Calculated properties

At the SCAN level, a sodium atom occupying a magnesium lattice site (Na_{Mg}) in LiNbO3-type magnesium titanate (space group R3c) (1/8 substitution) shows a theoretical largest eigenvalue gap in the neighborhood of the Fermi level of 3.699 eV and a theoretical energy separation between the highest filled and lowest empty states of 0.000 eV. When undoped MgTiO3 (geikielite, R-3) is measured, the band gap is 3.7 eV.
According to DFT-HSE06, SnGe11 (space group P31m) has a theoretical largest eigenvalue gap in the neighborhood of the Fermi level of 0.369 eV and a theoretical energy separation between the highest filled and lowest empty states of 0.369 eV.
According to DD-PBE0, Os substituting for Fe in K2FeC4O4 (space group Fddd) (1 in 4) has a theoretical largest eigenvalue gap in the neighborhood of the Fermi level of 5.528 eV and a theoretical energy separation between the highest filled and lowest empty states of 5.528 eV.
At the revM11 level, pyrite-type cadmium peroxide shows a theoretical largest eigenvalue gap in the neighborhood of the Fermi level of 9.030 eV and a theoretical energy separation between the highest filled and lowest empty states of 9.030 eV.
According to DSH, β-Y2Si2O7 (space group C2/m) has a theoretical largest eigenvalue gap in the neighborhood of the Fermi level of 8.547 eV and a theoretical energy separation between the highest filled and lowest empty states of 8.547 eV.
According to DFT-HSE06, NaSc2BiO6 (space group R3) (remark: doubtful) has a theoretical largest eigenvalue gap in the neighborhood of the Fermi level of 3.508 eV.
According to DFT-HSE06, Se substituting for Te in Ag3VTe4 (space group P-43m) (1 in 16) has a theoretical largest eigenvalue gap in the neighborhood of the Fermi level of 1.272 eV and a theoretical energy separation between the highest filled and lowest empty states of 1.272 eV.
According to DFT-PBEsol, ordered In0.375Al0.625N (space group Cm) has a theoretical largest eigenvalue gap in the neighborhood of the Fermi level of 1.632 eV and a theoretical energy separation between the highest filled and lowest empty states of 1.632 eV.
At the DFT-HSE06 level, a neutral interstitial fluorine atom (F_{i}) in Sr2CdO3 (space group Immm) (30 atoms/cell) shows a theoretical largest eigenvalue gap in the neighborhood of the Fermi level of 1.864 eV, a theoretical energy separation between the highest filled and lowest empty states of 1.567 eV, a net μ_spin per cell of 1 Bohr magnetons and a largest atomic spin magnetic moment of 0.675 Bohr magnetons.
At the DFT-HSE06 level, a hafnium atom occupying an yttrium lattice site (Hf_{Y}) in Y2ScAlN4 (space group C2/m) (1/8 substitution) shows a theoretical largest eigenvalue gap in the neighborhood of the Fermi level of 1.252 eV and a theoretical energy separation between the highest filled and lowest empty states of 0.000 eV.
At the GW (G₀W₀@r²SCAN) level, zinc-blende ZnSe (space group F-43m) shows a theoretical largest eigenvalue gap in the neighborhood of the Fermi level of 2.409 eV and a theoretical energy separation between the highest filled and lowest empty states of 2.409 eV. In the lab, it shows a band gap of 2.58 eV (sphalerite, at Γ).
According to DFT-HSE06, a neutral Br-on-I antisite in Ag4Br3I (space group I-42m) (32-atom cell) has a theoretical largest eigenvalue gap in the neighborhood of the Fermi level of 2.427 eV and a theoretical energy separation between the highest filled and lowest empty states of 2.427 eV. In the lab, undoped AgBr0.75I0.25 (alloy, Fm-3m) shows a band gap of 2.45 eV (4.2 K, analysis of the indirect optical absorption edge).
At the vdW-DF2 level, a gallium atom occupying a zinc lattice site (Ga_{Zn}) (site 1 of 3) in Mg2Zn5O7 (space group C2/m) (1/15 substitution) shows a theoretical largest eigenvalue gap in the neighborhood of the Fermi level of 1.846 eV and a theoretical energy separation between the highest filled and lowest empty states of 0.000 eV.
According to DFT-HSE06, a neutral nickel vacancy (V_{Ni}) in Rb2Co2NiS4 (space group Fmmm) (36 atoms/cell) has a theoretical largest eigenvalue gap in the neighborhood of the Fermi level of 1.003 eV, a theoretical energy separation between the highest filled and lowest empty states of 1.003 eV, a net μ_spin per cell of 10 Bohr magnetons and a largest atomic spin magnetic moment of 1.396 Bohr magnetons.
At the rev-vdW-DF2 level, a neutral sulfur vacancy (V_{S}) in Sr3SSe2 (space group P-3m1) (24 atoms/cell) shows a theoretical largest eigenvalue gap in the neighborhood of the Fermi level of 1.513 eV and a theoretical energy separation between the highest filled and lowest empty states of 0.654 eV.
At the DFT-HSE06 level, RbScTl2I6 (space group R3) shows a theoretical largest eigenvalue gap in the neighborhood of the Fermi level of 3.314 eV and a theoretical energy separation between the highest filled and lowest empty states of 3.314 eV.